DFT results

Within r2SCAN+rVV10, KLa4Te5 [Immm] is found to have a reflectance (λ = 450 nm) of 20 %, a reflectance (λ = 550 nm) of 14 %, a reflectance (λ = 633 nm) of 17 % and a reflectance (λ = 650 nm) of 18 %. Within r2SCAN, CeNiP2 [I-4m2] is found to have a 5d-projected local density of states at the Fermi level per eV per cerium atom of 0.30, a 4f-projected local density of states at the Fermi level per eV per cerium atom of 1.23, a 3d-projected local density of states at the Fermi level per eV per nickel atom of 0.19 and a 3p-projected local density of states at the Fermi level per eV per phosphorus atom of 0.10. MnPtNi2N [P4/mmm] (ferromagnetic alignment) was studied in PBEsol, where its cell parameter a equals 3.769 angstrom, its unit-cell parameter c equals 3.827 angstrom, its crystal density equals 11.65 g/cm3 and its mean NN distance equals 2.047 angstrom. Within vdW-DF-cx, InN is found to have a cell volume per atom of 16 Å^3/atom. Experiment gives it a volume of 15.39 Å³/atom (diffraction). Na3Ho3HfS8 [R-3m] was studied in r2SCAN, where its Hf NQCC (absolute value) equals 133 MHz and its max. NQR freq. (Hf) equals 28.6 MHz. Mo12Mn12C5 [F-43m] was studied in r2SCAN, where its maximum magnetic moment on an individual atom equals 3.24 μB, its μ_0M equals 0.41 T and its modulus of the electron spin polarization P(E_F) equals 5 %. A neutral In vacancy defect (Vac_{In}) (site 5 of 6) in ordered InP0.5Sb0.5 [P3m1] (36-atom supercell, elemental reference states) was studied in AM05 (remark: doubtful: it includes the strain energy of another functional's geometry), where its formation enthalpy equals 1.5 eV. Within r2SCAN, Na2Fe3Al3H18 [C2] is found to have a cell volume per atom of 9 Å^3/atom. Within r2SCAN+rVV10, C16H22Ce2O14P4 [P-1] is found to have an elastic stiffness constant C45 of -2.9 GPa, an elastic stiffness constant C46 of -1.1 GPa and an elastic stiffness constant C56 of -1.6 GPa. Within r2SCAN+D3(BJ), C2H6Hg [P21/c] ([001]–[010] shear strain: +1.12%) is found to have a calculated minimum direct band gap of 4.516 eV. Ca2ScPt4Ga3 [P-4m2] was studied in r2SCAN, where its ħω_p equals 3.25 eV, its root mean square (RMS) electron velocity on the Fermi surface equals 4.41 ×10⁵ m/s, its ρ_0 × λ equals 21.2 ×10⁻¹⁶ Ω m², its minimum unscreened plasma frequency equals 2.59 eV, its plasma frequency along the direction where it is highest equals 3.54 eV and its best-axis ρλ equals 17.3 ×10⁻¹⁶ Ω m². Within PET-OMat-S (machine-learned potential), NiAg6 [R-3m] is found to have a cell volume per atom of 17 Å^3/atom. ordered Cd0.6Zn0.4Se0.4Te0.6 [R3m] (+1.5% isotropic strain within the (0001) plane) was studied in PET-OMat-S (machine-learned potential), where its minimum optical phonon frequency ω_min at the Γ point (imaginary modes negative) equals 24.07 cm-1. Within r2SCAN+rVV10, AuGaTe2 [P1] is found to have a ⟨V_Bader⟩(Au) of 26.5 Å³, a ⟨V_Bader⟩(Ga) of 16.2 Å³ and a ⟨V_Bader⟩(Te) of 37.3 Å³. Within r2SCAN, AuAl2S3I [Cm] is found to have a minimum optical phonon frequency ω_min at the Γ point (imaginary modes negative) of -54.01 cm-1, a relative permittivity ε_r (electronic contribution, averaged over directions) of 5.503 and a long-wavelength refractive index n_∞ averaged over polarisation directions of 2.346. Within PBEsol, Ba2AuP [Fm-3m] is found to have a cell volume per atom of 29 Å^3/atom. Within r2SCAN, Zr3Co8Zn [R3m] is found to have a volume scaling exponent of the magnetic moment of 1.62 and a bulk modulus (K) of 162 GPa. Within r2SCAN+U+rVV10, Cr2Ru2O11 [R-3m] is found to have a cell volume per atom of 13 Å^3/atom. Cu7In9S16 [I-4] (spin-restricted) was studied in r2SCANh, where its cell volume per atom equals 22 Å^3/atom. Within LDA, a Hg dopant on a Ga site (Hg_{Ga}) (11-fold site) in Co2Ga3 [P-3m1] (x_Hg = 5.56%) is found to have an electronic DOS in a window of about ±0.4 eV centered on the Fermi energy of 0.815 states/eV per atom. Within r2SCAN+U, Nd5Mn2O12 [C2/m] is found to have a minimum Mn–O interatomic distance of 1.88 angstrom and a minimum Nd–O interatomic distance of 2.37 angstrom. Within r2SCAN, Zr8AgAuIn2 [C2/m] (+3% isotropic strain within the (001) plane) is found to have a calculated E_gap of 0.0 eV. TaV2Pt8 [C2/m] was studied in r2SCAN, where its density of states at the Fermi level with spin-orbit coupling equals 0.71 per eV per atom and its cohesive energy with SOC equals 5.85 eV/atom. Within HSE06, Ca3MgSb2N6 [C2/m] is found to have a calculated minimum direct band gap of 2.86 eV and a calculated band gap including spin-orbit coupling of 2.86 eV.